First-principles data

Task: estimate the r2SCAN result for the (111) surface plane of Ru2FeSn (Fm-3m, cubic) (half a plane of Ru termination above Sn).
Answer: WF 4.39 eV

Q: What does r2SCAN give for the (0001) surface plane of Fe2Ga3 (P-3m1, trigonal)?
A: The WF is 4.48 eV.

Q: What does r²SCAN+rVV10 give for the (100) surface plane of TiNbN2 (P4/mmm, tetragonal)?
A: The WF is 2.95 eV.

Q: What does r2SCAN give for the (101) surface plane of CeIrAl4Si2 (P4/mmm, tetragonal)?
A: The WF is 3.66 eV.

Q: What does r²SCAN+rVV10 give for the (111) surface plane of AuSe4S2Br2 (P-1, triclinic)?
A: The WF is 4.97 eV.

Q: What does r2SCAN give for the (100) surface plane of B11 ZrAg (ZrAg termination above ZrAg)?
A: The WF is 3.42 eV.

Q: What does r2SCAN give for the (0001) surface plane of ScHfAu2Ga2 (P-6m2, hexagonal) (Au termination above Ga)?
A: The WF is 4.87 eV.

Task: estimate the r2SCAN result for the (001) surface plane of ScAsS (Pnma, orthorhombic).
Answer: WF 4.91 eV

Task: estimate the r2SCAN result for the (010) surface plane of TiTa3B4 (Pmm2, orthorhombic) (Ta2B2 termination above TiTaB2).
Answer: WF 4.21 eV

Task: estimate the r2SCAN result for the (01-12) surface plane of Sr2Cd15Sn2 (R-3m, rhombohedral).
Answer: WF 3.75 eV

Q: What does r2SCAN give for the (10-10) surface plane of Co5Ni (P-62m, hexagonal) (2 Co termination above CoNi)?
A: The WF is 4.42 eV.

Task: estimate the LDA result for an isolated sheet of ScHfTe4 (P2/m, monoclinic) (2-layer).
Answer: WF 5.55 eV

Q: What does r2SCAN give for the (210) surface plane of 3C-SrIrO3?
A: The WF is 4.62 eV.
Measurements on SrIrO3 (orthorhombic perovskite, Pnma) find a work function of 5.3 eV (film, XPS secondary electron cut-off).

Q: What does r2SCAN give for the (10-11) surface plane of DyAl3 (R-3m, rhombohedral) (half a plane of DyAl termination above Dy)?
A: The WF is 3.44 eV.

Task: estimate the optPBE-vdW result for the (110) surface plane of NbFeIrAl (F-43m, cubic) (6.4 Å thick film) (remark: doubtful).
Answer: WF 4.75 eV

Task: estimate the PBEsol result for the (041) surface of ZrIn (Cmcm).
Answer: WF 4.38 eV

Q: What does r2SCAN give for the (11-20) surface plane of CePd5As (R-3, rhombohedral)?
A: The WF is 4.19 eV.

Q: What does r2SCAN give for the (010) surface plane of TmNiSi2 (Cmcm, orthorhombic) (Si termination above Tm)?
A: The WF is 4.97 eV.

Task: estimate the r2SCAN result for the (101) surface plane of Ni2RhS4 (Imma, orthorhombic) (Ni termination above 3 S).
Answer: WF 6.04 eV

Task: estimate the r2SCAN result for the (110) surface plane of RuCoCu2 (P4/mmm, tetragonal) (7.1 Å thick film) (remark: doubtful).
Answer: WF 4.50 eV

Task: estimate the r2SCAN result for the (110) surface plane of Gd5Au2Sb (I4/mcm, tetragonal) (half a plane of Gd termination above Au).
Answer: WF 3.35 eV

Task: estimate the r2SCAN result for the (001) surface plane of Ta7B4C4 (Immm, orthorhombic).
Answer: WF 3.08 eV

Task: estimate the r2SCAN result for the (321) surface plane of Co5Si2B (I4/mcm, tetragonal).
Answer: WF 4.73 eV

Q: What does r2SCAN give for the (101) surface of SrPd2Al9 (I41/amd) (ending in 2 Al over 2 Al and 3 Al)?
A: The WF is 4.12 eV.

Task: estimate the PBEsol result for the (100) surface of Na2CrN2 (Ibam).
Answer: WF 2.50 eV

Task: estimate the r2SCAN result for the (100) surface plane of Ru5Al4Ge (P4/mmm, tetragonal) (Al4Ge termination above 5 Ru).
Answer: WF 3.49 eV

Task: estimate the r2SCAN result for the (110) surface plane of YAuAgAl (F-43m, cubic) (9.5 Å thick film).
Answer: WF 3.66 eV

Task: estimate the r2SCAN result for the (110) surface plane of Sc2Ni (Fd-3m, cubic) (Sc3Ni2 termination above Ni).
Answer: WF 3.13 eV

Task: estimate the HSE06 result for the (110) surface plane of HfPdAgIn (F-43m, cubic) (4.7 Å thick film).
Answer: WF 4.09 eV

Task: estimate the r2SCAN result for the (10-14) surface plane of CaAuAl4Ge2 (R-3m, rhombohedral) (Al termination above Al and Ge).
Answer: WF 4.05 eV

Task: estimate the LDA result for the (100) surface plane of Ag2Zn3Ga2 (C2/m, monoclinic) (17.3 Å thick film).
Answer: WF 4.56 eV

Task: estimate the r2SCAN result for the (100) surface plane of Sr2Ru2Ge2N (C2/m, monoclinic) (Sr termination above RuGe).
Answer: WF 2.25 eV